Measurements on NaTaO3 (orthorhombic, Pnma) find a band gap of 4.1 eV (direct). Measurements on NaTaO3 (perovskite, Pnma) find a band gap of 4.0 eV (powder, diffuse reflectance). Within DFT-HSE06, tetragonal NaTaO<sub>3</sub> in P4/mbm, no. 127 is found to have a calculated smallest valence-to-conduction band separation at the same k-point of 4.27 eV and a calculated band gap with SOC of 3.67 eV.

Cd<sub>2</sub>SbP<sub>2</sub>I in C2/c, no. 15 was studied in DFT-HSE06, where its calculated smallest valence-to-conduction band separation at the same k-point equals 2.31 eV, its calculated band gap with SOC equals 1.98 eV and its calculated E<sub>g</sub>^dir (with SOC) equals 2.30 eV.

As measured, HgS (P3221) has a band gap of 2.0 eV. Within DFT-HSE06, HgS in C2/c, no. 15 is found to have a calculated smallest valence-to-conduction band separation at the same k-point of 2.47 eV.

Within r2SCAN+U, CaFe3F9 in P21/m is found to have a calculated smallest valence-to-conduction band separation at the same k-point of 1.03 eV.

Within DFT-HSE06, Cd<sub>2</sub>SnSiAs<sub>4</sub> in I-4, no. 82 is found to have a calculated smallest valence-to-conduction band separation at the same k-point of 0.92 eV.

C<sub>13</sub>H<sub>14</sub>FIN<sub>2</sub> in P-1, no. 2 was studied in DFT-HSE06, where its calculated smallest valence-to-conduction band separation at the same k-point equals 4.19 eV, its calculated band gap with SOC equals 4.16 eV and its calculated E<sub>g</sub>^dir (with SOC) equals 4.19 eV.

C<sub>2</sub>H<sub>4</sub>N<sub>4</sub>O in P2<sub>1</sub>/c, no. 14 was studied in r2SCAN+rVV10, where its calculated smallest valence-to-conduction band separation at the same k-point equals 4.25 eV.

Experiment gives In0.5Al0.5N (alloy, wurtzite, P63mc) an optical gap of 2.56 eV (film, sputtered on sapphire, degenerate n-type 10^20-10^21 cm-3, Burstein-Moss shifted). Within DFT-HSE06, ordered In<sub>0.5</sub>Al<sub>0.5</sub>N in Cm, no. 8 is found to have a calculated smallest valence-to-conduction band separation at the same k-point of 2.70 eV and a calculated band gap with SOC of 2.69 eV.

BiSc<sub>2</sub>OsO<sub>8</sub> in Cmmm, no. 65 was studied in DFT-HSE06, where its calculated smallest valence-to-conduction band separation at the same k-point equals 1.09 eV.

La6UO12 in R-3 was studied in DFT-HSE06, where its calculated smallest valence-to-conduction band separation at the same k-point equals 3.76 eV.

MnZr<sub>3</sub>N<sub>5</sub> in P2<sub>1</sub>/c, no. 14 was studied in DFT-r2SCAN, where its calculated smallest valence-to-conduction band separation at the same k-point equals 1.43 eV.

Nd<sub>6</sub>C<sub>5</sub>O<sub>6</sub> in P-1, no. 2 was studied in DFT-r2SCAN (remark: 4f levels left out), where its calculated smallest valence-to-conduction band separation at the same k-point equals 1.36 eV.